Calculated properties

Q: What does DFT (r2SCAN) give for Ti4SnSbN2 [P-6m2]?
A: The mean Bader charge on titanium atoms is 1.44 e, the mean Bader charge on tin atoms is -0.91 e, the mean Bader charge on antimony atoms is -0.95 e and the mean Bader charge on nitrogen atoms is -1.95 e.

Task: estimate the r2SCAN+U result for gadolinium chromium vanadium oxide (GdCrVO6) [Cc].
Answer: EFG V_zz (Gd) -8.02 ×10²¹ V/m², asymmetry parameter η of the Gd EFG tensor 0.96, absolute value of eQV_zz/h at the gadolinium nucleus 246 MHz, position of the highest-frequency peak in the gadolinium NQR spectrum 141 MHz, EFG V_zz (Cr) -7.57 ×10²¹ V/m² and asymmetry parameter η of the Cr EFG tensor 0.13

Q: What does hybrid DFT (HSE06) give for epsilon-Co3N?
A: The magnetic moment per atom is 1.00 Bohr magnetons per atom.

Q: What does DFT (r2SCAN) give for Ta2RhB2 [P4/mbm]?
A: The DOS at the Fermi level is 0.49 per eV per atom.

Q: What does r2SCAN, for the best-conducting or the mean polarisation give for samarium aluminum carbide (SmAl2C2) [P-3m1] (remark: above a zero of ε1 at 1.91 eV that is too damped to count)?
A: The lowest plasmon energy for the most conductive or the average polarisation is 17.64 eV.

Q: What does DFT (r2SCAN) give for rubidium ruthenium fluoride (RbRuF5) [C2/c]?
A: The mean atoms-in-molecules (AIM) basin volume for Rb is 25.4 Å³, the mean atoms-in-molecules (AIM) basin volume for Ru is 10.7 Å³ and the mean atoms-in-molecules (AIM) basin volume for F is 15.4 Å³.

Task: estimate the r2SCAN+rVV10 with HSE06 band edges result for a Te atom occupying a Br lattice site in cesium niobium bromide (CsNb4Br11) [Pmma] (4j site at (0.09, 0.5, 0.22)).
Answer: E(+/0) - E_VBM 0.07 eV, E_CBM - E(+/0) 1.02 eV, E(0/−) - E_VBM 0.92 eV and E_CBM - E(0/−) 0.18 eV

Task: estimate the HSE06 with spin–orbit coupling result for electron carriers in wolframite-type GaNbO4.
Answer: S at carrier concentration 1e+18 cm⁻³ and T = 300 K -570 uV/K, S at carrier concentration 1e+19 cm⁻³ and T = 300 K -373 uV/K, S at carrier concentration 1e+20 cm⁻³ and T = 300 K -187 uV/K and S at carrier concentration 1e+21 cm⁻³ and T = 300 K -90 uV/K

Task: estimate the hybrid DFT (HSE06) result for zirconium titanium oxide (ZrTi2O) [Imma].
Answer: theoretical electronic band gap 0.00 eV

Q: What does DFT (r2SCAN) give for rubidium potassium rhodium fluoride (RbKRhF6) [P3m1]?
A: The Néel temperature is 3.9 K, the mean-field transition temperature T_MF is 9.0 K, the paramagnetic Curie–Weiss temperature is -7.0 K, the spin-wave bandwidth is 4.9 meV, the maximum spin-wave velocity is 2.9 km s⁻¹ and the magnon velocity (minimum) is 0.92 km s⁻¹.

Q: What does DFT-PBEsol give for the (11-21) surface of ordered PdSb0.25As0.75 [P-6m2]?
A: The surface energy σ is 0.75 J/m^2.

Q: What does DFT (r2SCAN) give for magnesium chromium boride (MgCr2B6) [Immm]?
A: The mean atoms-in-molecules (AIM) basin volume for Mg is 5.9 Å³, the mean atoms-in-molecules (AIM) basin volume for Cr is 9.0 Å³ and the mean atoms-in-molecules (AIM) basin volume for B is 9.4 Å³.

Task: estimate the DFT (r2SCAN) result for NbVMo4 [P4/mmm] (remark: metallic, and in good metals electrons carry most of the heat).
Answer: B/G 2.42, longitudinal sound velocity 6.35 km s⁻¹, shear wave velocity 3.28 km s⁻¹, Debye sound velocity v_D 3.67 km s⁻¹, Debye characteristic temperature 437 K and minimum lattice thermal conductivity 1.2 W m-1 K-1

Task: estimate the r2SCAN+rVV10 result for ScInCl4 [Pbcn].
Answer: mean Bader charge on scandium atoms 2.00 e, mean Bader charge on indium atoms 0.85 e and mean Bader charge on chlorine atoms -0.71 e

Task: estimate the r2SCAN+U result for Ca2Co2O5 [Ima2].
Answer: theoretical energy gap for the semiconducting spin direction 2.44 eV

Task: estimate the r2SCAN+rVV10 result for KBr2Cl6 [C2/c].
Answer: N_4p(E_F) of Br in states/(eV·Br atom) 0.76 and N_3p(E_F) of Cl in states/(eV·Cl atom) 0.42

Task: estimate the DFT (r2SCAN) result for Hf3PN6 [Cmc2_1].
Answer: average interband ε₂ between 800 and 2500 nm 3.3

Task: estimate the DFT (r2SCAN) result for LaY(AsO4)2 [I-4] (at 600 K).
Answer: κ_L,a 3.6 W m-1 K-1, κ_ph ∥ b 3.6 W m-1 K-1 and κ_L,c 2.4 W m-1 K-1

Task: estimate the r2SCAN+rVV10 result for AsSeS [C2/m].
Answer: number of 4s electrons per arsenic atom in filled states 1.9, mean energy of the filled arsenic 4s states measured from the valence band edge -10.34 eV, number of 4p electrons per arsenic atom in filled states 2.7, mean energy of the filled arsenic 4p states measured from the valence band edge -4.45 eV, number of 4p electrons per selenium atom in filled states 4.3 and mean energy of the filled selenium 4p states measured from the valence band edge -2.75 eV

Q: What does r2SCAN+rVV10 give for ZnGa2TeSe3 [P1]?
A: The electron effective mass m* is 0.18 m_0.

Task: estimate the BEEF-vdW result for ordered ZrSSe0.5Te0.5 [P3m1].
Answer: formation energy from the elements -1.35 eV per atom

Task: estimate the r2SCAN+rVV10 with HSE06 band edges result for a native Te interstitial in CaAgSbTe3 [P2_1/m] (at the defect's most favorable μ limit).
Answer: ΔH_f (E_F = E_VBM + E_g/2) 1.38 eV

Q: What does hybrid DFT (HSE06) give for K3Mg2F7 [I4/mmm] (-3% biaxial strain in the (001) plane, other dimensions held)?
A: The theoretical direct band gap is 9.673 eV.

Task: estimate the r2SCAN+rVV10 result for Ba2SiS4 [P2_1/m].
Answer: rms displacement of Ba along the a axis at 298 K 0.115 Å, rms vibrational amplitude of Ba in the b direction at 298 K 0.118 Å, rms thermal displacement of Ba atoms parallel to c at 298 K 0.101 Å, rms displacement of Si along the a axis at 298 K 0.098 Å, rms vibrational amplitude of Si in the b direction at 298 K 0.097 Å and rms thermal displacement of Si atoms parallel to c at 298 K 0.096 Å

Q: What does vdW-DF-cx give for potassium iron oxide (KFeO2) [Pbca]?
A: The spin contribution to the Fe magnetic moment is 3.15 μ_B.
As measured, KFeO2 (Pbca) has an ordered moment of 3.91 μB (for Fe, neutron powder diffraction).

Q: What does DFT (r2SCAN) give for ordered Cs0.5Rb0.5Bi [P2_12_12_1]?
A: The density ρ is 5.32 g/cc, the formation energy ΔE_cp relative to the most competing phases is 4 meV/atom and the cohesive energy is 2.01 eV per atom.

Q: What does r2SCAN+rVV10 shifted to the HSE06 gap give for NpCl4F [I4/m]?
A: The refractive index extrapolated to infinite wavelength is 1.90, the high-frequency dielectric constant is 3.63, the index of refraction n for 589 nm light is 1.99, the Δn(λ → ∞) is 0.403, the birefringence at a wavelength of 589 nm is 0.490 and the Abbe value is 12.

Q: What does DFT (r2SCAN) give for VMoSb4 [Cm]?
A: The bulk modulus is 92 GPa.

Task: estimate the DFT (r2SCAN) result for Os3O8 [Cmmm].
Answer: density ρ 8.22 g/cc, formation energy ΔE_cp relative to the most competing phases 58 meV/atom, cohesive energy 5.30 eV per atom and total density of states (TDOS) at E_F 0.30 per eV per atom

Task: estimate the r2SCAN+U+rVV10 result for CoHPO3·H2O [Pca2_1].
Answer: rigidity modulus 27 GPa and Young's modulus 70 GPa

Task: estimate the DFT (r2SCAN) result for the Ta-V-W-Mo compound TaVWMo3 [P2_1/m].
Answer: plasma frequency 6.45 eV, root-mean-square Fermi velocity 7.06 ×10⁵ m/s, ρ_0λ product 8.95 ×10⁻¹⁶ Ω m², smallest principal plasma frequency 6.15 eV, maximum Drude plasma frequency 6.99 eV and ρ_0λ along the best axis 7.69 ×10⁻¹⁶ Ω m²

Q: What does DFT (r2SCAN) give for nickel aluminum phosphide (Ni14AlP) [P4/mmm]?
A: The formation energy from the elements is -0.14 eV per atom.